Simulation summary

We ran r²SCAN+rVV10 on RuTiPbNaO₆ (F-43m) and found that its magnetisation μ0M is 0.00 T.

When AgI (F-43m) is calculated with at 0 K, r²SCAN+rVV10, the maximum clamped Pockels coefficient r^S is 4.87 pm/V, the largest product of refractive index cubed and clamped Pockels coefficient is 49.9 pm/V and the best-direction ratio of clamped n³r to the dielectric constant along the field is 7.85 pm/V.

When Na₂RbPO₄ (I-42m) is calculated with HSE, the computed energy gap is 6.13 eV.

When Cs2Np2O7 (I4/mmm) is calculated with r²SCAN, the density ρ is 6.69 g/cm³ and the cohesion energy is 5.49 eV per atom.

We ran HSE on elpasolite ErNaRb₂F₆ (remark: 4f levels left out) and found that its computed Eg^dir is 8.89 eV.

When Fe₂Ni₃ZnO₈ (Imm2) is calculated with r²SCAN, the volume per atom is 10.1 Å³ per atom.

We ran HSE on BaLu2O4 (Cmcm) and found that its computed energy gap is 4.45 eV.

When rock-salt CaS (Fm-3m) is calculated with GGA-PBEsol, the density ρ is 2.672 g/cm³, the average nearest-neighbor distance is 2.820 Å, the unit-cell edge length a is 5.639 Å and the mean bond length between the Ca site and its 6 nearest neighbours is 2.820 Å. Experiment gives CaS (Fm-3m) a density of 2.6 g/cm³ (cubic) and a = 5.697 Å.

We ran r²SCAN, of the electrons alone, at long wavelengths on Li4BN2(N3) (C2/m) and found that its refractive index (RI) is 1.728 and its birefringence magnitude is 0.428.

When Ti₂LiB₂H₂ (R-3m) (wavelength: 633, thickness: 10) is calculated with GGA-PBEsol, the CIELAB chroma C*ab is 7, the total solar absorptance of a smooth, flat surface is 49 %, the visible light transmittance of a film 10 nm thick is 38 %, the spectral bandwidth of optical hyperbolicity is 0.00 eV and the reflectance contrast between polarisations at 633 nm is 1 points.

When TlGeI₂Cl (Pc) is calculated with HSE06 with spin-orbit coupling, the CBM Rashba splitting coefficient calculated with HSE06 is 1.28 eV Å, the HSE06 single-axis weight of the spin polarisation at the bottom of the conduction band is 99 %, the overall single-axis fraction of the CBM spin texture (HSE06) is 97 %, the valley splitting Δv of the valence band edge at the HSE06 level is 0.000 meV and the difference between the minimum direct gap and the fundamental gap (HSE06+SOC) is 0.01 eV.

When Zr6FeBi2 (P-62m) is calculated with r²SCAN, the largest site-resolved magnetic moment is 2.08 μB, the magnetisation μ0M is 0.00 T, the magnitude of the spin polarization at the Fermi level is 0.0 % and the energy of the lowest non-ferromagnetic order relative to the ferromagnetic state is -6 meV per magnetic atom.

When PdTa₂Si (I4/mcm) is calculated with GGA-PBE, the net spin moment is 0.00 μB per atom.

When SrF₂ (Pnma) is calculated with r²SCAN, the volume per atom is 14.7 Å³ per atom. Measurements on SrF2 (Fm-3m) find a volume of 16.26 Å³/atom (diffraction).

When C15 Pt₂Y (compare: structure) is calculated with RPBE, the volume calculated with the RPBE functional is 19.37 Å³ per atom and the E_form (GGA-RPBE) is -1.080 eV per atom. In experiments on Pt2Y (Fd-3m), the volume is 18.22 Å³/atom (diffraction).

When TiHf₂ScN₅ (Cm) is calculated with r²SCAN, the computed energy gap is 1.31 eV.